First-principles data

samarium nickel silicide (SmNiSi) (I4_1md)
functional: MACE-MPA-0 (machine-learned potential)
remark: without LO-TO splitting
highest Γ-point phonon frequency: 313 cm-1

calcium iron oxide (Ca3Fe2O6) (I4/mmm)
functional: r2SCAN+U
remark: has imaginary modes; without LO-TO splitting
highest Γ-point phonon frequency: 696 cm-1

C15 LaPt2
functional: DFT (r2SCAN)
remark: without LO-TO splitting
highest Γ-point phonon frequency: 197 cm-1

Au4CuSn3 (Pmm2)
functional: hybrid DFT (HSE06)
remark: without LO-TO splitting
highest Γ-point phonon frequency: 178 cm-1

yttrium nickel silicide (Y2NiSi) (Amm2)
functional: MACE-MPA-0 (machine-learned potential)
remark: without LO-TO splitting
highest Γ-point phonon frequency: 267 cm-1

calcium yttrium copper selenide (CaYCuSe3) (Cmcm)
functional: DFT (r2SCAN)
remark: without LO-TO splitting
highest Γ-point phonon frequency: 218 cm-1

rubidium cadmium tin telluride (Rb2Cd2SnTe4) (C2/m)
functional: DFT (r2SCAN)
remark: without LO-TO splitting
highest Γ-point phonon frequency: 162 cm-1

sodium lithium silver iodide (NaLi2AgI4) (I-42m), -4.5% uniaxial deformation along [110]
functional: DFT (PBEsol)
remark: without LO-TO splitting
highest Γ-point phonon frequency: 291 cm-1

Al4NP2Sb (P3m1)
functional: DFT (PBEsol)
remark: without LO-TO splitting
highest Γ-point phonon frequency: 699 cm-1

Pt5Al (P-62m)
functional: DFT (PBEsol)
remark: without LO-TO splitting
highest Γ-point phonon frequency: 220 cm-1

CuZn3InS5 (P1)
functional: DFT (r2SCAN)
remark: without LO-TO splitting
highest Γ-point phonon frequency: 347 cm-1

nickel oxide (Ni5O8) (F-43m)
functional: PET-OMat-S (machine-learned potential)
remark: without LO-TO splitting
highest Γ-point phonon frequency: 616 cm-1

Sc3Ag2Zn intermetallic (P4/mmm), same cell size and shape as Sc3Ni2Zn
functional: DFT (PBEsol)
remark: without LO-TO splitting
highest Γ-point phonon frequency: 268 cm-1

Ni2Sc2O7 (Fd-3m)
functional: r2SCAN+U
remark: without LO-TO splitting
highest Γ-point phonon frequency: 733 cm-1

strontium magnesium platinum germanide (SrMgPtGe2) (I-4m2), +0.75% biaxial strain parallel to (001)
functional: DFT (r2SCAN)
remark: without LO-TO splitting
highest Γ-point phonon frequency: 287 cm-1

calcium chromium oxide (Ca2Cr3O8) (P-1)
functional: r2SCAN+U
remark: without LO-TO splitting
highest Γ-point phonon frequency: 703 cm-1

dry ice (CO2), under 4 GPa
functional: HSE06+D3
remark: without LO-TO splitting
highest Γ-point phonon frequency: 2478 cm-1
experiment: CO2 (alpha-CO2 (cubic), Pa-3): highest zone-centre phonon 2344 cm⁻¹ (film, 65 K, infrared transmission spectroscopy)

CuIn2S4 (I-4)
functional: MACE-MPA-0 (machine-learned potential)
remark: without LO-TO splitting
highest Γ-point phonon frequency: 284 cm-1

rubidium silver telluride (RbAg3Te2) (P-3m1)
functional: DFT (r2SCAN)
remark: without LO-TO splitting
highest Γ-point phonon frequency: 223 cm-1

Lu2Fe2O3Se2 (I4/mmm)
functional: MACE-MPA-0 (machine-learned potential)
remark: without LO-TO splitting
highest Γ-point phonon frequency: 506 cm-1

lead titanium niobium oxide (Pb2TiNbO6) (P4/mmm)
functional: DFT (PBEsol)
remark: without LO-TO splitting
highest Γ-point phonon frequency: 631 cm-1

corundum-type In2O3 (R-3c), +1.5% biaxial strain in the (11-20) plane, other dimensions held
functional: DFT (PBEsol)
remark: without LO-TO splitting
highest Γ-point phonon frequency: 561 cm-1
experiment: In2O3 (R-3c): highest zone-centre phonon 590 cm⁻¹ (the highest Raman-active mode, of Eg symmetry, at room temperature, by Raman scattering, on a powder)

copper tantalum oxide (CuTaO3) (R-3c)
functional: r2SCANh
remark: without LO-TO splitting
highest Γ-point phonon frequency: 879 cm-1

Bi2Sb2Te3Se3 (R3m)
functional: r2SCAN+rVV10
remark: without LO-TO splitting
highest Γ-point phonon frequency: 185 cm-1

BaAuNiF6 (C2)
functional: MACE-MPA-0 (machine-learned potential)
remark: without LO-TO splitting
highest Γ-point phonon frequency: 403 cm-1

Zr4N2SbS (P-6m2)
functional: SevenNet-l3i5 (machine-learned potential)
remark: doubtful: it relaxed to a cell whose proportions differ from the given one's by over 8%; without LO-TO splitting
highest Γ-point phonon frequency: 555 cm-1

Pb2CN2Cl2 (C2/m)
functional: DFT (r2SCAN)
remark: without LO-TO splitting
highest Γ-point phonon frequency: 2007 cm-1

In4Al3As2P5 (R3m)
functional: PET-OMat-S (machine-learned potential)
remark: without LO-TO splitting
highest Γ-point phonon frequency: 431 cm-1

magnesium tin oxide (Mg6SnO8) (Fm-3m)
functional: DFT (PBEsol)
remark: without LO-TO splitting
highest Γ-point phonon frequency: 608 cm-1

VClBr3 (Pmn2_1), under 2 GPa
functional: r2SCAN+D3(BJ)
remark: without LO-TO splitting
highest Γ-point phonon frequency: 475 cm-1

barium nickel silver arsenide (Ba2NiAgAs2) (P-6m2)
functional: PET-OMat-S (machine-learned potential)
remark: without LO-TO splitting
highest Γ-point phonon frequency: 196 cm-1

double perovskite Ba2CdWO6
functional: PBEsol+D3(BJ)
remark: without LO-TO splitting
highest Γ-point phonon frequency: 854 cm-1
experiment: highest zone-centre phonon 845 cm⁻¹ (powder, Raman)